Calculated properties

Task: estimate the vdW-DF3-opt2 result for rock-salt NaBr in Fm-3m.
Answer: stiffness matrix element C33 49.7 GPa, stiffness matrix element C44 10.2 GPa and stiffness matrix element C66 10.2 GPa
In the lab, it shows a C44 of 9.95 GPa (300 K).

Q: What does DFT (r2SCAN) give for LiCd2GaSe4 in I-4?
A: The stiffness matrix element C33 is 58.88 GPa, the stiffness matrix element C44 is 23.35 GPa, the polycrystalline Poisson's ratio ν (Hill average) is 0.328, the polycrystalline P-wave velocity is 3.733 km/s, the S-wave velocity of the polycrystalline material is 1.888 km/s and the Θ_D (elastic) is 213.2 K.